Computed values

crystal & symmetry & system & theory & remark & result & measured \\
\hline
K3TaSeTe3 & Cm & Cm order with 50% unlike pairs & PBEsol & - & calculated band gap 1.24 eV & - \\
ruthenium aluminide (110) coating on Nb-ended aluminium diboride-type niobium diboride (0001) & - & - & r2SCAN+rVV10 & - & work of separation 5.22 J/m²; work of adhesion (at most twice the metal's surface energy) 5.22 J/m²; contact angle 21 degrees; spacing 2.26 Å & - \\
ScRhGe & Ima2 & - & r²SCAN & - & energy of the cheapest swap of two unlike atoms 2.39 eV & - \\
Br2 I1 La1 & Cmc2₁, no. 36 & -1% [100] uniaxial strain & CHGNet 0.3.0+D3(BJ) (machine-learned potential) & doubtful: it relaxed to a cell whose proportions differ from the given one's by over 8% & lowest optical phonon at the zone centre (negative if imaginary) 31.38 cm⁻¹ & - \\
Ca1 Lu2 O4 & Pnma, no. 62 & - & r²SCAN & - & shear modulus 74.6 GPa; Young's modulus 187 GPa; Poisson ratio 0.25; density 8.20 g/cm³; hydrostatic bulk modulus 122 GPa; universal anisotropy index 0.32 & density = 8.09 g/cm³ (CaFe2O4 type, single crystal, X-ray diffraction) \\
ordered Cd₀.₅Zn₀.₅Se & Cm, no. 8 & fluorine atom occupying a selenium lattice site, 2a position with (x, y, z) = (0.44, 0, 0.79) & r2SCAN+rVV10 with HSE06 band edges & - & transition level above valence band (+1/-1) 1.50 eV; transition level below conduction band (+1/-1) 0.34 eV & - \\
ordered CdSe₀.₂S₀.₈ & R3m, no. 160 & selenium-on-sulfur antisite defect, Wyck. 3a, frac. coords. 0 0 0.25, most defect-favoring growth limit & r2SCAN+rVV10 with HSE06 band edges & - & formation energy with Fermi level at valence band top (charge 0) 0.03 eV & - \\
Pb₂Cm₂O₇ & Fd3̄m, no. 227 & - & r²SCAN & - & nearest neighbours (Pb–O) 2.17 Å; nearest neighbours (Cm–O) 2.35 Å & - \\
Y4CS & P2/m & - & r²SCAN & - & states at the Fermi level per eV per atom of its element (Y 4d) 0.50; states at the Fermi level per eV per atom of its element (C 2p) 0.071; states at the Fermi level per eV per atom of its element (S 3p) 0.023 & - \\
Te1 Ti1 & P6̄m2, no. 187 & - & LDA & - & volume 19.8 Å³ per atom & Te1 Ti1 (P63/mmc): volume = 20.34 Å³/atom (diffraction) \\
Ce1 In1 Pt4(111) surface & F4̄3m, no. 216 & half a plane of In termination above Pt & r²SCAN & - & work function 4.04 eV & - \\
PtSSe on PtSe2 & - & - & r2SCAN+rVV10 with HSE06 band edges & this method failed a lab check: barrier for holes & hole barrier from the lower sheet into the upper 0.163 eV & - \\
Rb3(B12H12)I & R-3m & - & r²SCAN & - & bulk modulus 15 GPa & - \\
Cu1 Hg1 O6 Se2 & P2₁/c, no. 14 & - & r²SCAN & - & net magnetic moment 0.00 μB per atom & - \\
Se2 Te1 Zn3 & I4̄m2, no. 119 & +2% [100] uniaxial strain & HSE06 & - & lattice constant c 17.28 Å; density 5.293 g/cm³; mean distance to the nearest neighbour 2.515 Å; shortest distance from Se to its first shell of neighbours 2.488 Å; longest distance from Se to its first shell of neighbours 2.508 Å; mean transverse strain -0.600 % & - \\
Ca2Rh5Ga2Si & P4/mbm & - & r²SCAN & - & colour CIELAB (L*) 76; colour CIELAB (a*) -2; colour CIELAB (b*) 6; colour CIELAB (C*) 7 & - \\
I1 Li1 O6 Sr2 & C2/m, no. 12 & - & r²SCAN & - & electron mass (along b) 0.68 m_e; electron mass (at 7° from the normal to the bc plane) 0.77 m_e; electron mass (at 7° from c) 0.79 m_e & - \\
La1 S3 Y2 & Immm, no. 71 & - & r²SCAN & - & bulk modulus 94 GPa & - \\
Ca2 I1 N2 & C2/c, no. 15 & - & optPBE-vdW & doubtful: it includes the strain energy of another functional's geometry & formation energy -1.16 eV per atom & - \\
As2 Ba1 Mg1 Sr1 & Cmc2₁, no. 36 & - & r2SCAN+rVV10 & - & energy above hull 50 meV/atom; cohesive energy 3.67 eV/atom; density 4.38 g/cm³ & - \\
Al2 Mg1 Sr1 Zn1 & Imm2, no. 44 & - & r²SCAN & - & interband ε2 (3 eV) 17; interband ε2 (5 eV) 3.4 & - \\
Na3 Nb2 Se6 & P3̄1m, no. 162 & - & r2SCAN+rVV10 & - & volume 25.0 Å³ per atom & - \\
Ba1 H8 Mo2 & Cm, no. 8 & - & r²SCAN & - & field gradient Vzz (Ba) 3.48 ×10²¹ V/m²; field gradient's asymmetry (Ba) 0.80; quadrupole coupling size (Ba) 19.9 MHz; highest NQR line (Ba) 10.9 MHz; field gradient Vzz (Mo) 11.2 ×10²¹ V/m²; field gradient's asymmetry (Mo) 0.79 & - \\
HgO2 & C2/m & - & r2SCAN+rVV10 & - & nearest neighbours (O–O) 1.46 Å; nearest neighbours (Hg–O) 2.06 Å & - \\
C20H18N2O2S2 & P-1 & - & r2SCAN+rVV10 & - & nearest neighbours (H–N) 1.02 Å; nearest neighbours (C–H) 1.08 Å; nearest neighbours (C–O) 1.24 Å; nearest neighbours (C–N) 1.34 Å; nearest neighbours (C–C) 1.37 Å; nearest neighbours (C–S) 1.76 Å & - \\
Ge1 In4 Sb2 Te1 & I4̄2m, no. 121 & electrons & HSE06 with spin–orbit coupling & - & Seebeck coefficient at 600 K (doping 1e+18 per cm³) -148 μV/K; Seebeck coefficient at 600 K (doping 1e+19 per cm³) -69 μV/K & - \\
Ba1 Ca1 Fe1 N2 & C2/m, no. 12 & - & r²SCAN & - & elastic constant (C46) 0.4 GPa & - \\
1T-HfS₂ & - & +1% (0001) biaxial strain & r2SCAN+D3(BJ) & - & lowest optical phonon at the zone centre (negative if imaginary) 156.6 cm⁻¹ & - \\
Sc5Ni4Ga & P4/mmm & - & r²SCAN & - & mean interband ε2 from 800 to 2500 nm 21 & - \\
La3 Mg2 Pd2 Si4 & Immm, no. 71 & - & r²SCAN & - & unscreened plasma energy of free electrons 2.47 eV; least unscreened plasma energy over polarisations 1.92 eV; lowest plasmon 13.42 eV; sunlight absorbed by an opaque piece 49 %; daylight through a 10 nm film 25 %; width of hyperbolic range 0.00 eV & - \\
Na3NiCr2S6 & C2/m & - & r²SCAN & - & formation energy -1.07 eV per atom & - \\
Mg5 Rh2 & R3̄m, no. 166 & - & r²SCAN & - & nearest neighbours (Mg–Rh) 2.64 Å; nearest neighbours (Mg–Mg) 2.84 Å & - \\